First-principles data

1. amorphous Fe44Co36B20: r2SCAN (remark: a learned potential made the glass) material density 7.77 g/cm^3
2. emplectite BiCuS2(100) on a tetragonal Tb2O2Te(102) substrate: r2SCAN+rVV10 interface separation energy 1.02 J/m², shortest film–substrate distance 2.78 angstrom, dipole-induced potential shift at the interface 0.383 eV
3. trigonal Ca3N8O6P6 (P-3, No. 147): r2SCAN Bader volume averaged over Ca sites 13.0 Å³, Bader volume averaged over P sites 3.1 Å³, Bader volume averaged over O sites 14.9 Å³, Bader volume averaged over N sites 14.6 Å³
4. tetragonal Co4Si (I4/m, No. 87), parallel spins: LDA (VWN) highest spin magnetic moment among all atomic sites 0.961 μ_B
5. Ti10NiSb5 (I422): r2SCAN number of electrons in occupied 5p states per Sb atom 3.8, antimony 5p band centre (filled states only, Fermi level at zero) -3.93 eV
6. orthorhombic Ga2Mg5 (Ibam, No. 72): r2SCAN lightness in the CIE L*a*b* color space 90, colour parameter a* 1, b* coordinate in CIELAB colour space -1, chroma (C*_ab) 2
7. monoclinic NiW (P21/m, No. 11): r2SCAN K_0 283 GPa
8. ZrNi4Sn (F-43m): r2SCAN+SOC spin contribution to the magnetization 0.10 T
9. orthorhombic AsGePt (Pbca, No. 61): r2SCAN electron density-of-states effective mass 1.7 m_e, conduction band effective density of states N_c at room temperature 5.5e+19 per cm³, energy separation to the next conduction band 0.00 eV, effective mass (holes) 0.23 m_e, m_h* (DOS) 0.28 m_e, N_v at room temperature 3.7e+18 per cm³
10. tetragonal Ag2AlCu (P4/mmm, No. 123), fixed Ni2CuAl cell: PET-OMat-S (machine-learned potential) elastic constant C11 481.4 GPa, elastic constant C12 377.6 GPa, elastic constant C13 431.0 GPa, elastic constant C33 417.6 GPa, elastic constant C44 197.4 GPa
11. tetragonal Cu4Si (I4/m, No. 87): r2SCAN Im ε_inter at ħω = 0.5 eV 88, Im ε_inter at ħω = 0.75 eV 50, Im ε_inter at ħω = 1 eV 25, Im ε_inter at ħω = 1.25 eV 11, Im ε_inter at ħω = 1.5 eV 7.0, Im ε_inter at ħω = 2 eV 6.3
12. rhombohedral BNb2 (R3m, No. 160): r2SCAN computed electronic band gap 0.00 eV
13. triclinic Cl2N3S2V (P-1, No. 2): r2SCAN+rVV10 formation energy from the elements -0.40 eV per atom
14. monoclinic O6S2Ti (P21/c, No. 14): r2SCAN+U formation energy from the elements -1.91 eV per atom
15. orthorhombic K2Nb5O15Y (Cmmm, No. 65): r2SCAN number of electrons in occupied 3p states per K atom 6.0, occupied K 3p band center relative to the valence band maximum -11.85 eV, number of electrons in occupied 4d states per Y atom 1.1, occupied Y 4d band center relative to the valence band maximum -3.33 eV, number of electrons in occupied 4d states per Nb atom 2.5, occupied Nb 4d band center relative to the valence band maximum -4.02 eV
16. tetragonal Ce2Sb (I4/mmm, No. 139): r2SCAN+rVV10 electric field gradient V_zz at Sb 2.00 ×10²¹ V/m², EFG asymmetry parameter η at the Sb site 0.00, magnitude of the Sb quadrupole coupling constant 26.3 MHz, highest-frequency Sb NQR line 7.89 MHz
17. cubic La2Hf2O7(110)/cubic AlP(110) heterojunction: r2SCAN+rVV10 with HSE06 band edges hole barrier from La2Hf2O7 into AlP -2.21 eV, electron barrier from AlP into La2Hf2O7 1.43 eV
18. monoclinic La2O6RhY (P21/c, No. 14), vacant yttrium site: DD-RSH-CAM triple acceptor level (2-/3-) above E_v 1.48 eV, triple acceptor level (2-/3-) below E_c 3.46 eV
19. tetragonal O2Ta (I41/a, No. 88), conduction-band electrons: HSE06+SOC maximum PF/τ at room temperature with a Seebeck coefficient of at least 100 μV/K in magnitude 9.2 ×10¹⁰ W/(m K² s)
20. Sr2CdBiSb (Cmc21): r2SCAN+rVV10 energy above the hull (EAH) 0.0 meV/atom, crystal binding energy relative to isolated atoms 3.07 eV per atom, D_calc 6.06 g/cm^3, DFT+SOC formation energy -0.948 eV per atom
21. trigonal Cu2Ni (P-3m1, No. 164), +0.75% uniaxial strain parallel to [11-20]: CHGNet 0.3.0 (machine-learned potential) (remark: without LO-TO splitting) highest-frequency Γ mode without LO–TO splitting 208 cm^-1
22. trigonal S5Se3Sn2Zr2 (P3m1, No. 156), arsenic at the sulfur position (site 4 of 5), 1/20 substitution: LDA (remark: doubtful: the moment doesn't fit the electron count, so bands are partly filled on this k-mesh) computed gap between the highest occupied and lowest unoccupied levels 0.000 eV
23. hexagonal HgPbSr (P63mc, No. 186): r2SCAN (remark: metallic, and in good metals electrons carry most of the heat) ratio of bulk to shear moduli (K/G) 1.69, longitudinal speed of sound 2.76 km s⁻¹, transverse acoustic velocity 1.59 km s⁻¹, Debye sound velocity v_D 1.76 km s⁻¹, Debye temp. 168 K, κ_ph,min 0.34 W/(m·K)
24. ScPtPd2 (P4/mmm): MACE-MPA-0 (machine-learned potential) lowest zone-center optical phonon frequency (negative if imaginary) 112.1 cm^-1
25. orthorhombic CaFeO3: HSE06 largest unsigned sphere-projected magnetic moment among iron sites 3.52 μ_B [lab value: ordered moment 3.5 μB (for Fe, the larger of two Fe moments, in a spiral model, at 15 K, by neutron diffraction, on a powder)]
26. tetragonal Nd10S19 (P42/n, No. 86): r2SCAN formation energy from the elements -2.10 eV per atom
27. C26H20N2O8 (P-1): r2SCAN+rVV10 C11 25.8 GPa, C12 13.6 GPa, C13 21.4 GPa, C22 19.2 GPa, C23 12.8 GPa, C33 23.9 GPa
28. monoclinic KO5Rb3Sb2 (Cm, No. 8): HSE06 computed lowest direct bandgap 4.07 eV, computed band gap with SOC 4.06 eV, computed E_g^dir (with SOC) 4.06 eV
29. BaCr2P2 (I4/mmm): r2SCAN average net Bader charge per Ba atom 1.34 e, average net Bader charge per Cr atom 0.83 e, average net Bader charge per P atom -1.50 e
30. Ca2ScPt7As3 (I-4m2): the Boltzmann equation for a metal (on r2SCAN's electron-phonon coupling, with PBEsol's spin-orbit correction) electronic mean free path ℓ at room temperature from r²SCAN, with any spin–orbit coupling correction included 7.4 nm, resistivity due to electron-phonon scattering at room temperature 59.97 μΩ-cm, 300 K resistivity of 8-nm-wide square nanowires from r2SCAN, corrected for spin-orbit interaction where applicable 87.4 μΩ-cm, Drude relaxation time at room temperature (r2SCAN, with any spin-orbit correction) 14.3 fs, resistivity anisotropy ρ_max/ρ_min (r2SCAN, with any spin-orbit correction) 1.38, minimum over directions of the phonon-limited resistivity ρ at room temperature (r2SCAN, with SOC correction if any) 54.46 μΩ-cm
31. glassy Si0.67Al0.33O0.956N0.586: r2SCAN+rVV10 (remark: a learned potential made the glass) optical relative permittivity ε_opt 3.05, static relative permittivity 6.89
32. hexagonal HgP2 (P63/mmc, No. 194): Boltzmann transport in two models of scattering (r2SCAN's bands fitted to HSE06's, with spin-orbit coupling) two-signed thermopower at 600 K 0.0 uV/K